Computed values

crystal & symmetry & system & functional & cell volume per atom [Å³/atom] & experimental value \\
\hline
L12 La3In & Pm-3m & - & r²SCAN+rVV10 & 32.0 & volume = 32.88 Å³/atom (diffraction) \\
OSe2U2 & Pnma & - & r²SCAN+rVV10 & 23.2 & - \\
KNa2Sb & Fm-3m & at 3 GPa & DFT-PBEsol & 25.3 & - \\
NaZn4AsTe3 & P63mc & - & DFT-r2SCAN & 25.6 & - \\
LiCu2AlP2 & P-4m2 & - & DFT-r2SCAN & 14.5 & - \\
CoH6Sc & F-43m & - & DFT-PBEsol & 7.3 & - \\
monoclinic tricobalt tetraselenide & - & - & DFT-PBE & 16.3 & volume = 16.40 Å³/atom (diffraction) \\
Ti5Sn3 & P63/mcm & - & DFT-r2SCAN & 19.0 & volume = 19.13 Å³/atom (diffraction) \\
GeO4Si & P21 & - & DFT-PBE & 15.4 & - \\
Cs2PtI6 (cesium hexaiodoplatinate) & Fm-3m & - & optB88-vdW & 42.2 & volume = 38.59 Å³/atom (diffraction) \\
cooperite (platinum monosulfide) & - & -4.5% biaxial strain parallel to (001) & DFT-r2SCAN & 17.7 & unstrained PtS (P42/mmc): volume = 18.36 Å³/atom (diffraction) \\
NaSiBO4 & Pc & no spin & DFT-r2SCAN & 10.7 & NaSiBO4 (P63): volume = 10.25 Å³/atom (diffraction) \\